First-principles data

delafossite copper gallium oxide (CuGaO2) (pressurized to 5 GPa) was studied in PET-OMAD-S (machine-learned potential), where its lowest optical phonon at the zone centre (negative if imaginary) equals 119.0 cm⁻¹, its mean linear thermal expansion coefficient at 300 K equals 5.790 10⁻⁶/K, its thermal expansion coefficient across the c axis at 300 K equals 8.836 10⁻⁶/K, its thermal expansion coefficient along the c axis at 300 K equals -0.301 10⁻⁶/K, its mean Grüneisen parameter at 300 K equals 1.009 and its heat capacity at constant pressure at 300 K equals 77.04 J/(mol K).
Al$_2$IrHf$_6$ (space group #189) was studied in PET-MAD, quasi-harmonic to first order, at constant pressure, on a structure that the potential relaxed and DFT didn't, where its heat capacity at constant pressure at 300 K by a learned potential equals 215.1 J/(mol K).
V$_2$LuYO$_8$ (space group #119) was studied in PET-OMAD-S (machine-learned potential), where its mean linear thermal expansion coefficient at 300 K equals 4.831 10⁻⁶/K, its mean Grüneisen parameter at 300 K equals 0.731, its heat capacity at constant pressure at 300 K equals 228.1 J/(mol K) and its entropy at 298.15 K equals 251.8 J/(mol K).
CsCl-type rhodium aluminide (RhAl) (pressurized to 6 GPa) was studied in PET-OMAD-S (machine-learned potential), where its mean linear thermal expansion coefficient at 300 K equals 8.589 10⁻⁶/K, its mean Grüneisen parameter at 300 K equals 1.952, its heat capacity at constant pressure at 300 K equals 44.74 J/(mol K) and its entropy at 298.15 K equals 48.46 J/(mol K).
hexagonal SnNi$_3$ (double counting: fixed, kelvin: 600) was studied in PBEsol+DMFT at 600 K with a fixed double counting, paramagnetic, where its paramagnet's gap by DMFT equals 0.0 eV, its mass enhancement by DMFT equals 1.5, its electronic heat capacity coefficient γ by DMFT, per formula unit equals 6.9 mJ/(mol K²), its paramagnet's largest lasting local moment along one axis by DMFT equals 0.1 μB and its largest instantaneous local moment along one axis by DMFT equals 0.98 μB. Measurements on SnNi3 (P63/mmc) find a band gap of 0 eV (a metal, no gap) and a Sommerfeld coefficient of 9 mJ/(mol K²) (from the heat capacity, on a polycrystal).
skutterudite EuRu4P12 was studied in PBEsol, quasi-harmonic to first order, at constant pressure, with the electrons' part, if any, where its heat capacity at constant pressure at 300 K by PBEsol equals 367 J/(mol K).
Within PBEsol, rock-salt lanthanum phosphide (LaP) (space group #225) is found to have a mean linear thermal expansion coefficient at 300 K of 8.996 10⁻⁶/K, a mean Grüneisen parameter at 300 K of 1.442, a heat capacity at constant pressure at 300 K of 47.54 J/(mol K) and an entropy at 298.15 K of 66.24 J/(mol K). Measurements on it find a heat capacity of 44.36 J/(mol K) (single crystal, 300 K, relaxation calorimetry).
Within PBEsol, CdMgSe$_2$ (space group #156) is found to have an entropy at 298.15 K of 153.68 J/(mol K).
Within a learned potential, harmonic, on a structure that the potential relaxed and DFT didn't, LiH$_3$SO$_5$ (space group #146) is found to have a ratio of the lowest phonon gap's upper edge to its lower (1 if there is no gap) by a learned potential of 1.52, a zero-point energy by a learned potential of 159.8 meV per atom and a vibrational entropy at 298 K by a learned potential of 147 J/(mol K).
defect chalcopyrite cadmium thiogallate (CdGa2S4) (space group #82) was studied in PBEsol, where its lowest optical phonon at the zone centre (negative if imaginary) equals 81.33 cm⁻¹, its mean linear thermal expansion coefficient at 300 K equals 7.893 10⁻⁶/K, its mean Grüneisen parameter at 300 K equals 0.579, its heat capacity at constant pressure at 300 K equals 157.85 J/(mol K) and its entropy at 298.15 K equals 213.43 J/(mol K). Experiment gives CdGa2S4 (I-4) a heat capacity of 162 J/(mol K) (300 K) and a standard entropy of 226.1 J/(mol K) (298 K, heat capacity integration).
Within r²SCAN, quasi-harmonic to first order, at constant pressure, with the electrons' part, if any, NbTaBaO$_6$ (space group #26) is found to have a heat capacity at constant pressure at 300 K by r2SCAN of 175.5 J/(mol K).
Within PBEsol, harmonic, AlZr$_3$C$_2$ MAX phase (space group #194) (element: Al) is found to have a ratio of the lowest phonon gap's upper edge to its lower (1 if there is no gap) by PBEsol of 1.03, a zero-point energy by PBEsol of 59.2 meV per atom, a vibrational entropy at 298 K by PBEsol of 127.8 J/(mol K), a harmonic heat capacity at 298 K by PBEsol of 120.0 J/(mol K), a mean frequency of Al's vibrations by PBEsol of 176 cm⁻¹ and a root-mean-square displacement of Al along one axis at 298 K by PBEsol of 0.124 Å.